Reported measurements

K2SiF6 (P63mc, Z = 2, diffraction) by measurement -> conventional cell volume 254.9 Å³, or 14.16 Å³ per atom